When C13H11NO4 (P-1, triclinic) is calculated with r2SCAN+rVV10, the effective mass of electrons at an angle of 2° to the crystallographic a axis is 3.0 m_0 and the effective electron mass at 21° to the b* axis is 39 m_0.
We ran PET-OMat-S (machine-learned potential) on OsCo5Ga6 (Immm, orthorhombic) (remark: without LO-TO splitting) and found that its ω_max(Γ) is 260 1/cm.
When Y2CrRuO7 (Imma) is calculated with r2SCAN+U, the ρλ product along the least favorable axis is 93.2 ×10⁻¹⁶ Ω m² and the current spin polarization is 100 %.
When KCaBiF6(1 3 0) (Cmcm, orthorhombic) is calculated with DFT (r2SCAN), the surface energy γ is 0.38 J/m².
When a Cu3Au(111) coating on SrO(110) (rock salt type) is calculated with r2SCAN+rVV10, the interlayer distance at the interface is 2.52 Å.
We ran r2SCAN+rVV10 shifted to the HSE06 gap on C13H11AgClN3 (P-1, triclinic) and found that its refractive index n (λ → ∞) is 1.89, its clamped-ion dielectric permittivity ε(∞) is 3.58, its RI at 589 nm is 1.97, its birefringence in the long-wavelength limit is 0.446, its Δn at 589 nm is 0.524 and its Abbe value is 13.
We ran r2SCAN with spin–orbit coupling on holes in the valence band of MgInF5 (C2/c, monoclinic) (remark: The holes are so heavy that they may hop rather than move in bands, which the calculation assumes) and found that its thermoelectric power (TEP) at 900 K with doping of 1e+18 per cubic centimetre is 891 μV K⁻¹, its thermoelectric power (TEP) at 900 K with doping of 1e+19 per cubic centimetre is 692 μV K⁻¹, its thermoelectric power (TEP) at 900 K with doping of 1e+20 per cubic centimetre is 494 μV K⁻¹ and its thermoelectric power (TEP) at 900 K with doping of 1e+21 per cubic centimetre is 297 μV K⁻¹.
When Y2GeO5 (C2/c) (at 600 K) is calculated with DFT (r2SCAN), the frequency at which the normalised accumulated lattice thermal conductivity for 100 nm crystallites reaches 50% is 62 1/cm and the frequency at which the normalised accumulated lattice thermal conductivity for 100 nm crystallites reaches 90% is 275 1/cm.
When AlV2O4 (I4_1/amd, tetragonal) is calculated with r2SCAN+U, the formation energy ΔEcp relative to the most competing phases is -47 meV atom⁻¹.
We ran optB86b-vdW on GeAs2Te4 (R-3m, rhombohedral) and found that its theoretical width of the largest electronic gap close to EF is 0.229 eV and its theoretical highest occupied to lowest unoccupied eigenvalue gap is 0.229 eV.
We ran hybrid DFT (HSE06) on Sm4Cd2PdPtO12 (P-1, triclinic) (remark: 4f levels left out) and found that its theoretical lowest direct bandgap is 2.62 eV and its theoretical fundamental gap including spin–orbit effects is 2.52 eV.
We ran MACE-MPA-0 (machine-learned potential) on Sc3Ni2Cu (P-3m1, trigonal) and found that its Hill shear modulus is 43.40 GPa, its Young's modulus E in the Hill approximation is 113.5 GPa, its c11 is 154.2 GPa, its c12 is 68.44 GPa, its c13 is 71.78 GPa and its c33 is 150.2 GPa.
We ran r2SCAN with HSE06 band edges on the point defect V_Ga in ordered GaAs0.875P0.125 (F-43m, cubic) (on the 16e position, fractional coordinates 0.13, 0.13, 0.13) and found that its number of unpaired electrons in the -1 charge state is 2, its number of unpaired electrons in the -2 charge state is 1 and its number of unpaired electrons in the -3 charge state is 0.00.
When Na2ZrSnS4(0 1 1) (P2/c, monoclinic) is calculated with r2SCAN+rVV10, the surface energy γ is 0.47 J/m².
We ran DFT (r2SCAN) on MnCu3 (I4/mmm, tetragonal) and found that its width of the hyperbolic region is 0.00 eV and its avg. Im ε_inter for λ from 800 to 2500 nm is 17.
We ran r2SCAN with spin–orbit coupling on BiInSeS2 (P2_1/m, monoclinic) and found that its SOC-induced valence-band spin splitting is 0.00 meV, its spin-splitting parameter α of the valence band is 0.00 eV Å, its conduction-band spin splitting is 0.00 meV and its conduction-band spin-splitting coefficient α is 0.00 eV Å.
We ran r2SCAN+rVV10 with HSE06 band edges on the Cu2ZnSiS4(010)/GaS(0001) heterojunction and found that its valence band lineup (film measured from the substrate) is 0.944 eV and its conduction band lineup (film measured from the substrate) is 1.37 eV.
When CaGaH5 (P2_1, monoclinic) (+3% biaxial strain in (001), no Poisson relaxation) is calculated with DD-r2SCANH+SOC, the theoretical bandgap is 4.38 eV.
We ran DFT (r2SCAN) on K2ErIO6 (R-3m, rhombohedral) and found that its energy offset between the first and second valence bands is 0.37 eV.
We ran rev-vdW-DF2 on PdSnSe3 (C2/m, monoclinic) and found that its average volume per atom is 26.4 Å³ per atom.
We ran r2SCAN with HSE06 band edges on O vacancy in K2Pb(OH)6 (R-3) (remark: further charges may be stable) and found that its number of unpaired electrons in the +2 charge state is 0.00, its number of unpaired electrons in the +1 charge state is 1 and its number of unpaired electrons in the 0 charge state is 0.00.
When Pd3B (Pnma, orthorhombic) (absolute temperature 300 K) is calculated with DFT (r2SCAN) (remark: metallic, and in good metals electrons carry most of the heat; the lattice part leaves out scattering by electrons, so may be too high), the carrier thermal conductivity at 300 K according to the Wiedemann–Franz law is 50 W/mK, the lattice thermal conductivity (κl) along [100] is 4.1 W/mK, the κph ∥ b is 2.8 W/mK and the c-axis lattice thermal conductivity is 3.2 W/mK.
When vanadium diantimonide (Fddd, orthorhombic) is calculated with DFT (r2SCAN), the average volume per atom is 20.8 Å³ per atom. Experimentally, VSb2 (I4/mcm) has a volume of 20.18 Å³/atom (293 K, diffraction).
We ran DFT (r2SCAN) on Sr2Ir3CuGe4 (P-4m2, tetragonal) and found that its L* value is 78, its colour parameter a* is 3, its CIE b* is 7 and its C* is 8.
We ran rSCAN on Hf3VN (Pm-3m, cubic) and found that its mean density of states in a window of roughly ±0.2 eV centred on EF is 0.693 states/eV per atom.
We ran r2SCAN with HSE06 band edges on Hf on ZnTe(110) (remark: this method failed a lab check: a barrier's change between two contacts on one III–V crystal; this method failed a lab check: a barrier's change between two nitrides or other such compounds on Si or Ge) and found that its electron barrier height is 0.72 eV and its hole barrier height is 1.24 eV.
When W2Ga5(1 0 0) (P4/mbm, tetragonal) (terminated by a half-occupied layer of Ga over Ga and Ga and, on the other side, terminated by a half-occupied layer of Ga over W) is calculated with DFT (r2SCAN), the surface energy averaged over both terminations is 1.45 J/m² and the mean tensile surface stress averaged over in-plane directions is 2.7 N/m.
When AgBiSnS3 (P2_1/m, monoclinic) is calculated with r2SCAN+rVV10, the mean vibrational wavenumber of the Ag sublattice is 77 1/cm, the mean vibrational wavenumber of the Bi sublattice is 75 1/cm, the mean vibrational wavenumber of the Sn sublattice is 69 1/cm and the mean vibrational wavenumber of the S sublattice is 189 1/cm.
When TiIr2Ga (I4/mmm, tetragonal) is calculated with PET-OMat-S (machine-learned potential), the lowest zone-center optical phonon frequency (negative if imaginary) is 106.2 1/cm.
We ran DFT (r2SCAN) on cubic strontium difluoride (Fm-3m, cubic) and found that its lattice parameter a is 5.791 Å, its mass per unit volume is 4.297 g/cm3, its mean nearest-neighbour (NN) spacing is 2.507 Å and its average distance from Sr to its 8 nearest neighbors is 2.507 Å. Measurements on it find a = 5.713 Å (diffraction) and a density of 4.277 g/cm³ (fluorite, 298 K, X-ray).
We ran r2SCAN+rVV10 on VTc2O8 (C2/m, monoclinic) and found that its electron effective mass m* along a direction tilted 3° from the reciprocal axis a* is 0.63 m_0, its electron effective mass along b is 0.94 m_0 and its electron m* at 3° relative to the c axis is 22 m_0.
We ran DFT (r2SCAN) on Ge 3d core electrons in ordered Sn0.125Ge0.875Te (R3m, rhombohedral) (reference: germanium, in space group 227) and found that its core-level binding energy referenced to the VBM is 29.94 eV, its XPS chemical shift is 0.58 eV, its initial-state core-level shift is 0.64 eV and its screening correction to the initial-state core-level shift is -0.06 eV.